According to DFT (r2SCAN), C11b WSi<sub>2</sub> has a resistivity at 300 K (a) of 12 μΩ cm and a resistivity at 300 K (c) of 8.2 μΩ cm. In experiments on WSi2 (I4/mmm), the resistivity is 14.3 μΩ cm (alpha, tetragonal MoSi2-type, single crystal, in the basal plane, 300 K, four-probe resistivity) and the resistivity is 11.2 μΩ cm (alpha, tetragonal MoSi2-type, single crystal, along c, 300 K, four-probe resistivity).
According to DFT (r2SCAN), ordered Rb<sub>0.5</sub>K<sub>0.5</sub>Sr<sub>0.75</sub>Ca<sub>0.25</sub>As (Fmm2) has a lowest optical phonon at the zone centre (negative if imaginary) of 30.30 cm⁻¹, a mean electronic relative permittivity of 5.294 and a long-wavelength refractive index (mean over directions) of 2.301.
According to r2SCAN+U, FeSr<sub>2</sub>AsO<sub>6</sub> (Fm-3m) (temp. 300 K) has a lattice thermal conductivity of 6.5 W/(m K), an isotopically pure lattice thermal conductivity of 6.6 W/(m K), a lattice thermal conductivity in 100 nm grains of 5.6 W/(m K), a lattice thermal diffusivity of 2.3 mm²/s, an isochoric heat capacity of 2.89 MJ/(m³ K) and a heat capacity weighted anharmonic linewidth percent of frequency of 2.6.
According to DFT (r2SCAN), rutile-type IrO<sub>2</sub> has a mean Bader charge (Ir) of 1.85 e and a mean Bader charge (O) of -0.93 e.
According to DFT (r2SCAN), Lu deposited on diamond(111) has an interface energy of 1.81 J/m².
According to r2SCAN+rVV10, Rb2GeOSe2 (C2/m) has a mean electron mass of 0.39 electron masses.
At the PBEsol+DMFT at 600 K with a fixed double counting, paramagnetic level, Ti3CrC4 (Cmmm) (double counting: fixed, bands: pbesol, kelvin: 600) shows a paramagnet's gap by DMFT of 0.0 eV, a mass enhancement by DMFT of 1.76, an electronic heat capacity coefficient γ by DMFT, per formula unit of 19.2 mJ/(mol K²), a paramagnet's largest lasting local moment along one axis by DMFT of 0.95 μB and a largest instantaneous local moment along one axis by DMFT of 2.09 μB.
At the hybrid DFT (HSE06) level, TaCo2Al (Fm-3m) shows a density of states within about 0.2 eV of the Fermi level of 0.150 states/eV per atom, a spin polarisation near the Fermi level of 84.94 % and a largest spin moment on one atom of 1.374 μB. In experiments on it, the ordered moment is 0.75 μB (for Co).
According to r2SCAN+rVV10, C7H19Cl2N3OPtS (Cc) has a mean Bader basin volume (N) of 11.5 Å³, a mean Bader basin volume (H) of 6.3 Å³, a mean Bader basin volume (Pt) of 22.4 Å³, a mean Bader basin volume (C) of 8.9 Å³, a mean Bader basin volume (O) of 17.4 Å³ and a mean Bader basin volume (S) of 10.1 Å³.
At the r2SCAN+rVV10 level, AuYBaTe<sub>3</sub> (P2<sub>1</sub>/m) shows an elastic constant (C11) of 44.2 GPa, an elastic constant (C12) of 26.0 GPa, an elastic constant (C13) of 31.7 GPa, an elastic constant (C22) of 81.4 GPa, an elastic constant (C23) of 25.3 GPa and an elastic constant (C33) of 62.8 GPa.
At the DFT (r2SCAN) level, ZrMnP (Pnma) shows a net moment of 0.70 μB per atom. In experiments on it, the saturation moment per atom is 0.6333 μB (orthorhombic TiNiSi-type, single crystal, 50 K, magnetometry).
According to DFT (r2SCAN), La2Mg4CuAg (Amm2) has an interband ε2 (3 eV) of 5.5 and an interband ε2 (5 eV) of 4.8.
According to MS2, LaMgZn2Al2 (P-3m1) (remark: doubtful: it includes the strain energy of another functional's geometry) has an energy of formation of -0.32 eV per atom.
At the SevenNet-l3i5 (machine-learned potential) level, ordered ZrTe<sub>0.75</sub>Se<sub>0.25</sub> (I4mm) shows a bulk modulus of 34 GPa.
At the DFT (r2SCAN) level, Cr<sub>4</sub>MnCoS<sub>8</sub> (F-43m) shows a field gradient Vzz (Co) of 0.00 ×10²¹ V/m², a field gradient Vzz (Mn) of 0.00 ×10²¹ V/m², a field gradient Vzz (Cr) of -0.79 ×10²¹ V/m², a field gradient's asymmetry (Cr) of 0.00, a quadrupole coupling size (Cr) of 2.86 MHz and a highest NQR line (Cr) of 1.43 MHz.
At the r2SCAN+rVV10 level, Bi<sub>2</sub>Se (P-3m1) shows an elastic constant (C11) of 82.3 GPa, an elastic constant (C12) of 28.2 GPa, an elastic constant (C13) of 26.0 GPa, an elastic constant (C33) of 35.6 GPa, an elastic constant (C44) of 23.0 GPa and an elastic constant (C14) of -12.5 GPa.
According to DFT (r2SCAN), ordered ScHf<sub>0.5</sub>Ti<sub>0.5</sub>P<sub>2</sub> (P2/m) has a mean Bader charge (Sc) of 1.66 e, a mean Bader charge (Hf) of 1.87 e, a mean Bader charge (Ti) of 1.58 e and a mean Bader charge (P) of -1.69 e.
At the DFT (r2SCAN) level, GaZnRhSr (R3m) shows a states at the Fermi level per eV per atom of its element (Sr 4d) of 0.36, a states at the Fermi level per eV per atom of its element (Rh 4d) of 0.43, a states at the Fermi level per eV per atom of its element (Zn 3d) of 0.011, a states at the Fermi level per eV per atom of its element (Ga 4s) of 0.035 and a states at the Fermi level per eV per atom of its element (Ga 4p) of 0.56.
At the r2SCAN and r2SCAN+rVV10 level, Sr2GeP2 (P21/c) shows an electronic permittivity of 9.34, an ionic permittivity of 6.49, a refractive index of 3.06, a birefringence of 0.178, a reflectance below the gap of 0.257 and an electronic polarisability of 22.6 Å³ per formula unit.
At the DFT (r2SCAN) level, MnIrPd6 (Fm-3m) shows a net moment of 0.00 μB per atom.
At the DFT (r2SCAN) level, CuTh<sub>2</sub>P<sub>3</sub>O<sub>12</sub> (C2/c) shows an elastic constant (C46) of -6.4 GPa.
According to MACE-MPA-0 (machine-learned potential), Al<sub>3</sub>ZnNiPtZr<sub>3</sub> (P-6) has a lowest optical phonon at the zone centre (negative if imaginary) of 101.7 cm⁻¹.
At the DFT (r2SCAN) level, MgCoRh2C (P4/mmm) shows a colour CIELAB (L*) of 80, a colour CIELAB (a*) of 3, a colour CIELAB (b*) of 3 and a colour CIELAB (C*) of 4.
According to BEEF-vdW, ordered W<sub>0.5</sub>Mo<sub>0.5</sub>S<sub>2</sub> (P-6m2) (-2% uniaxial strain parallel to [11-20]) has a volume of 19.3 Å³ per atom.
According to DFT (r2SCAN), the (110) surface of α-MgH2 (P42/mnm) (ending in H over Mg2H2, from the bulk band edges) has a surface electron affinity of 2.50 eV.
According to DFT (r2SCAN), BiInTi (Fddd) has an energy of formation of -0.12 eV per atom.
According to DFT (r2SCAN), a beryllium atom occupying an aluminum lattice site (site 1 of 2) in D022 Al<sub>3</sub>Nb (dopant: Be, 6.67%) has a lattice constant a of 3.805 Å, a lattice constant c of 8.580 Å, a mean distance from the doped site to its 12 nearest neighbours of 2.778 Å and a change in volume per atom of -1.467 %.
At the DFT (r2SCAN) level, Ca<sub>2</sub>Na<sub>5</sub>N (P-3m1) shows a resistivity at 300 K of 5.2 μΩ cm.
At the DFT (r2SCAN) level, InNb<sub>4</sub>Ta<sub>2</sub>Sb (Pmmm) shows a density of 10.86 g/cm³, an energy above competing phases of 59 meV/atom, a cohesive energy of 5.98 eV/atom and a states at Fermi level of 1.12 per eV per atom.
At the DFT (r2SCAN) level, Cu<sub>2</sub>MgSr<sub>2</sub> (Immm) shows a plasma frequency of 4.28 eV, a rms Fermi velocity of 5.83 ×10⁵ m/s, a resistivity times mean free path of 17.0 ×10⁻¹⁶ Ω m², a lowest plasma frequency of 3.32 eV, a highest plasma frequency of 4.74 eV and a resistivity times mean free path along best axis of 14.4 ×10⁻¹⁶ Ω m².
At the DFT (r2SCAN) level, ordered In<sub>0.75</sub>Ga<sub>0.25</sub>N (I-42m) (biaxially strained by +3% in the (001) plane) shows a volume of 14.7 Å³ per atom.
According to r2SCAN+rVV10, Cd<sub>2</sub>Rb<sub>2</sub>Te<sub>2</sub>S (C2/m) has an energy above hull of 3 meV/atom, a cohesive energy of 2.74 eV/atom, a density of 4.71 g/cm³ and a formation energy with spin-orbit coupling of -0.964 eV/atom.